Within r2SCAN shifted to the HSE06 gap, NaLuRuH6 in F-43m, cubic is found to have a direct optical absorption onset E_onset at 10 μm⁻¹ of 4.89 eV, an α_dir(589 nm) of 0.00 per μm and a η_max of an ideal 0.5 μm thick solar cell (direct transitions only) of 0.0 %. V2CuAl in P4/mmm, tetragonal was studied in DFT-HSE06, where its density of states within about 0.4 eV of the Fermi energy equals 0.633 states/eV per atom. BiPt2Te3 in P-3m1, trigonal was studied in r2SCAN+rVV10, where its 400–700 nm absorption cross section per volume of a sphere in water in the small-particle limit equals 15 μm²/μm³ and its 700–1350 nm absorption cross section per volume of a sphere in water in the small-particle limit equals 4.9 μm²/μm³. Sc2OsGa in P4/mmm, tetragonal was studied in DFT-r2SCAN, where its width of the hyperbolic frequency range equals 0.07 eV and its average interband contribution to Im(ε) in the 800–2500 nm range equals 12. Within DFT-r2SCAN, AgMnF3 in Pm-3m, cubic (remark: doubtful) is found to have a volumetric mass density of 5.315 g cm⁻³, a mean nearest-neighbour distance of 2.217 angstrom and an average of the 6 shortest interatomic distances from the Mn site of 2.048 angstrom. MgAuF6 in C2/c, monoclinic was studied in DFT-r2SCAN, where its TN equals 3.6 K, its magnetic ordering temperature in the mean-field approximation equals 5.6 K, its Curie–Weiss θ equals -3.5 K, its width of the magnon spectrum equals 3.5 meV, its maximum magnon velocity equals 2.0 km/s and its slowest spin-wave velocity vsw equals 0.38 km/s. CuNb2Se4S2 in C2/m, monoclinic was studied in r2SCAN+rVV10 (remark: metallic, and in good metals electrons carry most of the heat), where its Pugh's ductility index (B/G) equals 2.09, its longitudinal elastic wave velocity (vl) equals 3.50 km/s, its transverse speed of sound equals 1.89 km/s, its Debye velocity equals 2.11 km/s, its θ_Debye equals 228 K and its minimum lattice thermal conductivity equals 0.53 W m⁻¹ K⁻¹. Within DFT-r2SCAN, the Gd–Pt exchange defect in GdPtP in P-6m2, hexagonal (charge: 0) (remark: ends as another defect, in which an exchanged atom lies far from the site that it was given) is found to have an antisite pair formation energy (nearby sites) of 6.79 eV. C18H10Cl2 in P-1, triclinic was studied in rev-vdW-DF2, where its theoretical minimum direct energy gap equals 1.155 eV. Within DFT-r2SCAN, strontium metaborate (SrB2O4) in P21/c, monoclinic (for T = 600 K) is found to have a frequency below which phonons contribute 50% of κL of 91 cm^-1 and a frequency below which phonons contribute 90% of κL of 594 cm^-1. Al3AsSb2 in I-4m2, tetragonal (uniaxially strained by +1.5% along [001]) was studied in PBEsol+D3(BJ), where its strain-induced change in total energy equals 1.063 meV per atom and its tension-positive uniaxial stress equals 0.883 GPa. SrIn2Se4 in Cccm (at 600 K) was studied in r2SCAN+rVV10, where its κL ∥ a (within one 100 nm grain) equals 1.1 W m⁻¹ K⁻¹, its κL ∥ b (within one 100 nm grain) equals 0.60 W m⁻¹ K⁻¹ and its κL along c in a single 100 nm grain equals 0.62 W m⁻¹ K⁻¹. Within DFT-r2SCAN, MgFeCu2 in R3m, rhombohedral (remark: the magnetic order is undecided) is found to have a net magnetic moment μ of 0.00 μ_B/atom. Within DFT-r2SCAN, HfTiRh2Bi2 in Pm, monoclinic is found to have a number of 6s electrons per bismuth atom in filled states of 1.6, a centroid of the occupied Bi 6s PDOS (E_VBM = 0) of -11.58 eV, a number of 6p electrons per bismuth atom in filled states of 3.6 and a centroid of the occupied Bi 6p PDOS (E_VBM = 0) of -3.40 eV. Ba2CeAg2Se5 in C2/m, monoclinic was studied in r2SCAN+rVV10 shifted to the HSE06 gap, where its static index of refraction (electronic only) equals 2.63, its electronic contribution to the dielectric constant equals 6.94, its refractive index n (λ = 589 nm) equals 3.28, its optical birefringence (λ → ∞) equals 0.135, its Δn at 589 nm equals 0.551 and its direct optical absorption onset E_onset at 1 μm⁻¹ equals 1.63 eV. Within DFT-r2SCAN, AuAgPd2In2 in P3m1 (+3% biaxial strain in the (0001) plane) is found to have a density of states within about 0.2 eV of the Fermi energy of 0.359 states/eV per atom and a mean biaxial stress (tension positive) of 6.330 GPa. Within DFT-r2SCAN, YBi2SbO8 in Cmmm is found to have an electric field gradient Vzz at Y of 14.5 ×10²¹ V/m², an asymmetry parameter η of the Y EFG tensor of 0.01, an electric field gradient Vzz at Bi of -12.5 ×10²¹ V/m², an asymmetry parameter η of the Bi EFG tensor of 0.76, a magnitude of the Bi quadrupole coupling constant of 127 MHz and a highest nuclear quadrupole resonance frequency of bismuth of 20.2 MHz. an AlNbO3(1-11) slab in P-1, triclinic was studied in DFT-r2SCAN, where its surface energy per unit area equals 1.14 J m-2. Within DFT-PBEsol, Ba3Lu4O9 in R32, rhombohedral (biaxial ε∥ = -1%, (0001) plane) is found to have a strain-induced change in total energy of 2.573 meV per atom and a mean biaxial stress (tension positive) of -2.676 GPa. Fe3AlC in R-3m, rhombohedral was studied in DFT-r2SCAN, where its relative change in magnetic moment per unit volumetric strain, (dM/M)/(dV/V) equals 1.41. YMg2In3 in Cmmm, orthorhombic was studied in r2SCAN with the coupling to phonons, where its r2SCAN electronic specific heat coefficient γ, including any spin-orbit correction equals 6.91 mJ/(mol K²). a Zr3GaO(131) slab in Cmcm, orthorhombic was studied in DFT-r2SCAN, where its surface energy per unit area equals 1.78 J m-2. A15 Mo3Ga in Pm-3n was studied in rVV10, where its formation energy from the elements equals -0.12 eV/atom. As measured, Mo3Ga (Pm-3n) has a formation enthalpy of -66.4 kJ/mol (powder, high-temperature direct synthesis calorimetry). Ba6AuN3 in P21/m, monoclinic was studied in r2SCAN+rVV10, where its atomic volume equals 31.4 Å³ per atom.